Simulation summary

Hg1 Mg4 S5 [R3m] by DFT-HSE06 -> calculated E_g (direct) 2.28 eV
C17H16N4O2 [P-1] by DFT-HSE06 -> calculated E_g (direct) 5.08 eV, calculated band gap with SOC 4.88 eV
Bi(TeO3)I [P21/c] by HSE06+D3 -> calculated E_g (direct) 3.46 eV, calculated band gap with SOC 2.91 eV, density 7.06 g/cc, formation energy ΔE_cp relative to the most competing phases 10 meV per atom
Br12 Pt1 Y7 [R-3] by DFT-HSE06 -> calculated E_g (direct) 0.80 eV, calculated band gap with SOC 0.51 eV
As1 Cu1 S4 Sn1 [Imma] by DFT-HSE06 -> calculated E_g (direct) 1.31 eV, calculated band gap with SOC 0.66 eV, calculated lowest direct energy gap with spin–orbit effects 1.31 eV
tetragonal γ-lithium metaaluminate by BEEF-vdW -> calculated E_g (direct) 4.85 eV
Ho1 O8 Rb1 Se2 [P-3] by DFT-HSE06 (remark: 4f levels left out) -> calculated E_g (direct) 6.16 eV
F8 Fe4 Li2 O3 [P-1] by r²SCAN+U -> calculated E_g (direct) 2.65 eV
K1 O6 Sb1 W1 [Ima2] by DFT-r2SCAN -> calculated E_g (direct) 3.62 eV, calculated band gap with SOC 3.42 eV
Ce1 Cl6 Li1 Sn1 [P-31c] by DFT-HSE06 -> calculated E_g (direct) 4.38 eV
Ca7 Ge1 N6 [Pbcn] by DFT-r2SCAN -> calculated E_g (direct) 2.24 eV
Sr5Pa5O18 [P-1] by DFT-HSE06 -> calculated E_g (direct) 0.46 eV
In2 Na2 S1 Te3 [C2] by r²SCAN+rVV10 -> calculated E_g (direct) 1.86 eV, calculated band gap with SOC 1.75 eV
magnesium chromite [Cmcm] by DFT-r2SCAN -> calculated E_g (direct) 2.27 eV; vs measured: MgCr2O4 (Fd-3m): band gap 2.98 eV (nanostructure)
Bi1 F1 Mo1 O4 [C2/m] by DFT-HSE06 -> calculated E_g (direct) 4.75 eV, calculated band gap with SOC 4.32 eV, calculated lowest direct energy gap with spin–orbit effects 4.47 eV
S4 Sn3 Sr1 [R3] by r²SCANh -> calculated E_g (direct) 2.21 eV, calculated band gap with SOC 2.08 eV, density 4.32 g/cc, formation energy ΔE_cp relative to the most competing phases 23 meV per atom
Ag1 As1 Rb2 Se4 [Fddd] by DFT-HSE06 -> calculated E_g (direct) 1.86 eV, calculated band gap with SOC 1.68 eV
MgZnSnF6 [P312] by GW (G0W0@r²SCAN) -> calculated E_g (direct) 7.10 eV, quasiparticle weight at the valence band maximum 0.81, QP renormalization factor Z_CBM 0.85, calculated band gap with SOC 6.76 eV, calculated lowest direct energy gap with spin–orbit effects 7.07 eV
Bi2 Ca1 Mg1 Ra1 [Cmc21] by r²SCAN+rVV10 -> calculated E_g (direct) 0.73 eV, calculated band gap with SOC 0.15 eV
Ag1 Be4 O7 Sb1 [P63mc] by DFT-HSE06 -> calculated E_g (direct) 4.29 eV, calculated band gap with SOC 4.18 eV, calculated lowest direct energy gap with spin–orbit effects 4.21 eV
Ca2 Cu1 Li1 N2 [P42/mnm] by DFT-HSE06 -> calculated E_g (direct) 2.12 eV, calculated band gap with SOC 2.09 eV
Ag2 Cl6 Cu1 Li1 [P1] by DFT-HSE06 -> calculated E_g (direct) 0.97 eV
Mg4HgCd3Zn4As8 [I41] by DFT-HSE06 -> calculated E_g (direct) 0.85 eV